According to r²SCAN, Rb2InNpO6 (space group Fm-3m) has a cell volume per atom of 15.0 Å³ per atom.
At the r²SCAN with HSE06 band edges level, Zr on Sc's site in Ba2ScO3F (space group I4mm) (in the growth that favours it most) (remark: further charges may be stable) shows a defect formation energy at the valence band maximum (q = +1) of -3.62 eV.
At the r²SCAN+rVV10 level, Fd-3m ZrMo2(111) on P-3m1 Ge2Sb2Te5(0001) shows a shortest interatomic distance across the interface of 2.73 Å and an interface dipole of 0.15 eV.
At the HSE06 with spin–orbit coupling level, n-type conduction in Ca2N2F (space group C2/c, #15) shows a S at carrier concentration 1e+18 cm⁻³ and T = 900 K of 2 μV/K, a S at carrier concentration 1e+19 cm⁻³ and T = 900 K of 2 μV/K, a S at carrier concentration 1e+20 cm⁻³ and T = 900 K of 2 μV/K and a S at carrier concentration 1e+21 cm⁻³ and T = 900 K of 5 μV/K.
At the r²SCAN+rVV10 shifted to the HSE06 gap level, C9H12N2O4 (space group P21) shows a direct absorption onset at α = 1 μm⁻¹ of 3.88 eV, a calculated excess of the optical onset over the energy gap of 0.07 eV, a direct absorption onset at α = 10 μm⁻¹ of 3.88 eV, a direct absorption coefficient at 589 nm of 0.00 per μm and an ideal solar cell efficiency for a 0.5 μm thick absorber with direct absorption only of 0.1 %.
At the PBEsol level, Ca2Cu2PAs (space group P-6m2, #187) (uniaxial strain ∥ [1-100]: +0.8%) shows a lowest q = 0 optical phonon frequency ν_opt (minus sign if imaginary) of 91.24 cm^-1.
According to LDA, the (110) surface of YSc2Al (space group P4mm) (11.7 Å film) (remark: doubtful: it includes the strain energy of another functional's geometry) has a specific surface energy of 1.24 J/m^2.
At the r²SCAN level, Hf3CN2 (space group P-62m, #189) (fixed Nb3CN2 cell) shows a basal-plane resistivity due to electron-phonon scattering at 300 K of 69.60 micro-ohm cm, a phonon-limited resistivity along the c axis at 300 K of 40.21 micro-ohm cm, an electron-phonon coupling constant λ of 1.210 and a 300 K electron mean free path of 1.778 nm.
At the HSE06 with spin–orbit coupling level, the interface of GaAs with AlxGa1−xAs (x = 0.125), pseudomorphic on Al0.6875Ga0.3125As(001) shows a conduction-band edge of the second layer above that of the first layer of 0.061 eV, a valence-band edge of the first layer above that of the second layer of 0.077 eV, a calculated E_g(first layer) of 1.281 eV and a calculated E_g(second layer) of 1.419 eV.
At the r²SCAN level, Cs2LiCr(CN)6 (dicesium lithium hexacyanochromate(III)) (space group Fm-3m, #225) shows a slope of E_g versus pressure of -102 meV/GPa, a calculated hydrostatic deformation potential of the gap (dE_g/dlnV) of 2.60 eV, a calculated rate of change of the minimum vertical gap with the natural logarithm of volume of 2.24 eV, a relative change in magnetic moment per unit volumetric strain, (dM/M)/(dV/V) of -0.03 and a bulk modulus of 25.5 GPa.
In the lab, RhGe (Pnma) shows a volume of 15.01 Å³/atom (diffraction). According to r²SCAN, MnP-type rhodium germanide has a cell volume per atom of 15.1 Å³ per atom.
According to PET-OMat-S+D3(BJ) (machine-learned potential), BeZnTe2 (space group I-42d, #122) has a lowest q = 0 optical phonon frequency ν_opt (minus sign if imaginary) of 62.94 cm^-1, an isotropic average of the lattice thermal conductivity tensor at 300 K of 15.47 W/mK, a κ_L perpendicular to c at 300 K of 16.00 W/mK, a c-axis lattice thermal conductivity at 300 K of 14.40 W/mK and a Tr(κ_L)/3 at 300 K with zero isotopic mass variance of 16.30 W/mK.
According to r²SCAN, RbFeIrAs2 (space group I-4m2, #119) has a cell volume per atom of 22.5 Å³ per atom.
According to r²SCAN+rVV10, KSmSe2 (space group R-3m, #166) (at T = 300 K) has a κ_L along a of 5.1 W/mK, a phonon thermal conductivity along b of 5.1 W/mK and a lattice thermal conductivity along the c axis of 2.2 W/mK.
At the r²SCAN with HSE06 band edges level, Ni on V's site in brannerite-type CdV2O6 (space group C2/m) shows a ZPL of the conduction-band-to-defect transition (initial charge state 0) of 1.85 eV and a classical ΔE_b for nonradiative electron capture at charge 0 of 0.01 eV.
At the r²SCAN level, SrBi2SnO6 (space group R3) shows an E_above_hull of 87 meV/atom, a cohesion energy of 4.46 eV/atom, a theoretical density of 7.65 g/cc and a formation enthalpy with spin-orbit coupling of -1.701 eV/atom.
According to r²SCAN+rVV10, C8H16CuN2O5 (space group Pmmn) has a V_zz(N) of -6.34 ×10²¹ V/m², an electric field gradient asymmetry η at the nitrogen nucleus of 0.10, a modulus of the nitrogen nuclear quadrupole coupling e²Qq/h of 3.14 MHz, a N NQR frequency ν_NQR (highest line) of 2.43 MHz, a V_zz(Cu) of -12.5 ×10²¹ V/m² and an electric field gradient asymmetry η at the copper nucleus of 0.95.
According to DD-r²SCANH with spin-orbit coupling, Mg3HgTe4 (space group P-43m) has a calculated bandgap energy of 2.10 eV.
In the lab, Co2FeGe (Fm-3m) shows a formation enthalpy of -46 kJ/mol, or -0.12 eV per atom (at 298 K, by direct synthesis calorimetry). According to B3LYP, Heusler Co2FeGe (space group Fm-3m) has a formation energy per atom of -0.16 eV/atom.
At the r²SCAN level, Ba3MgPtO6 (space group R-3c, #167) (at T = 600 K) shows a median mean free path Λ of thermal energy carriers of 15 nm, a median phonon group velocity (heat-carrying modes) of 2.5 km s⁻¹ and a median phonon lifetime (heat-carrying modes) of 5.1 ps.
At the HSE06 level, a random alloy of Ba0.246Ca0.754O (space group Fm-3m) shows a calculated bandgap energy of 4.24 eV.
As measured, NiO (Fm-3m) has a band gap of 3.7 eV (rock salt). According to PBE0, cubic nickel oxide has a calculated bandgap energy of 5.24 eV.
According to r²SCAN, KGaSnS4 (space group I-4, #82) ((001)-plane biaxial strain: -1.5%) has a strain energy of 1.749 meV/atom and an average in-plane stress (tensile positive) of -0.655 GPa.
According to r²SCAN, Na2CN2 (disodium cyanamide) (space group C2/m, #12) has a theoretical density of 2.24 g/cc, an energy relative to the most stable decomposition products of -161 meV/atom and a cohesion energy of 4.45 eV/atom.